DFT results

| formula | space group | case | theory | remark | result | expt. |
|---|---|---|---|---|---|---|
| UIrAl | P-62m | - | DFT-r2SCAN | - | maximum local moment m_max 1.93 Bohr magnetons; volume magnetization μ_0M 0.00 T; absolute spin polarisation at the Fermi level 0.00 %; ferromagnetic stabilization energy relative to the lowest competing magnetic order -10 meV per magnetic atom | ordered moment = 0.93 μB (for U, give or take 0.1, at a low temperature, by neutron diffraction, on a single crystal), saturation moment per atom = 0.32 μB (magnetization) |
| PbGe2Te3 | Cm | - | DFT-PBEsol | doubtful | average high-frequency dielectric constant 42.99; mean long-wavelength refractive index 6.557 | - |
| Sr5SeS4 | C2/m | H in an interstitial position (H_i), growth conditions most conducive to defect formation | r²SCAN+rVV10 with HSE06 band edges | - | formation energy at the VBM for charge state +1 0.07 eV; formation energy at the VBM for charge state -1 4.04 eV | - |
| IOF3 | P212121 | (010)-oriented surface, F-terminated, with F, I and O beneath, from the bulk band edges | DFT-HSE06 | - | VBM depth below vacuum 8.95 eV | - |
| C16H6O8Pb2 | C2/m | - | r²SCAN+rVV10 | - | calculated smallest direct gap 2.63 eV; calculated band gap in the presence of spin-orbit coupling 2.62 eV | - |
| Tl2Ni(H2P2O7)2·2H2O | P-1 | - | r²SCAN+U+rVV10 | without LO-TO splitting | highest-frequency Γ mode without LO–TO splitting 3398 1/cm | - |
| La4Ti3O12 | R-3 | - | r²SCAN shifted to the HSE06 gap | - | direct absorption edge (α = 1 μm⁻¹) 4.64 eV; calculated offset of the absorption onset above the band gap 0.06 eV; direct absorption edge (α = 10 μm⁻¹) 4.85 eV; linear absorption coefficient (direct transitions, 589 nm) 0.00 per μm; ideal solar cell efficiency η (thickness L = 0.5 μm, direct absorption) 0.0 % | - |
| Y2IrGe | P21/m | - | DFT-r2SCAN | - | ħω_p (intraband, unscreened) 2.88 eV; minimum Drude plasma frequency over polarization directions 2.17 eV; lowest plasmon energy 14.95 eV; plasmonic FOM (−Re ε/Im ε) at 633 nm 0.05; solar absorptance at zero transmittance 45 %; daylight transmittance of a 10 nm film 31 % | - |